First-principles data

Al3B3N5As in Cm; rev-vdW-DF2; cell volume per atom 12.5 A^3/atom
W5Mo3 in P-4m2; PET-MAD-S 1.6 (machine-learned potential); cell volume per atom 16.1 A^3/atom
SrPuIrO6 in P-31c; r2SCAN+U; cell volume per atom 15.2 A^3/atom
IrCo3 in Imm2, +0.8% biaxial strain in the (001) plane; MACE-MPA-0 (machine-learned potential); cell volume per atom 12.1 A^3/atom
Cs3KAu2AsP in Pm, +1% biaxial strain in the (001) plane; r2SCAN; cell volume per atom 34.9 A^3/atom
half-Heusler TiNiSn in F-43m; r2SCANh; cell volume per atom 17.0 A^3/atom [measured: volume 17.44 Å³/atom (diffraction)]
Ag2CdSiO4 in I-4; r2SCAN; cell volume per atom 13.4 A^3/atom
EuB6 in Pm-3m; BEEF-vdW; cell volume per atom 10.3 A^3/atom [measured: volume 10.51 Å³/atom (diffraction)]
GeSi2 in I4_1/amd, +2.4% biaxial strain in the (001) plane; Tersoff (force field); cell volume per atom 21.4 A^3/atom
TaNbB4 in Immm; r2SCAN; cell volume per atom 9.2 A^3/atom
KV2O4(IO3)3 in Ima2; HSE06+D3; cell volume per atom 14.5 A^3/atom [measured: volume 15.30 Å³/atom (293 K, diffraction)]
Ba2PtAuAs2 in P-6m2; r2SCAN+rVV10; cell volume per atom 26.3 A^3/atom
WRuCoAl in Pmmm; LDA; cell volume per atom 13.0 A^3/atom
FeAlF5 in Immm; PBEsol; cell volume per atom 11.8 A^3/atom [measured: volume 11.71 Å³/atom (diffraction)]
TiNiGa in P-62m, -1% biaxial strain in the (10-10) plane; r2SCAN; cell volume per atom 13.5 A^3/atom [measured: unstrained TiNiGa (P-62m): volume 14.08 Å³/atom (diffraction)]
NaAgPbF6 in P4_2nm; r2SCAN; cell volume per atom 16.0 A^3/atom
SrAg2O2 in I41/amd; r2SCAN; cell volume per atom 16.7 A^3/atom
Y4GeSiS2 in I-4m2; r2SCAN; cell volume per atom 23.4 A^3/atom
Sr2PdO3 in Immm; r2SCAN; cell volume per atom 15.2 A^3/atom [measured: volume 15.10 Å³/atom (diffraction)]
In3Ga2AsSb4 in R3m; LDA; cell volume per atom 30.1 A^3/atom
delafossite YCuO2 in R-3m, -2% biaxial strain in the (11-20) plane; PBEsol; cell volume per atom 14.7 A^3/atom
Li2RhIr in P-6m2; r2SCAN+rVV10; cell volume per atom 13.1 A^3/atom
Mn2O3F in C2; r2SCAN+U; cell volume per atom 10.0 A^3/atom
AsTeS3 in P21/m; LDA; cell volume per atom 21.5 A^3/atom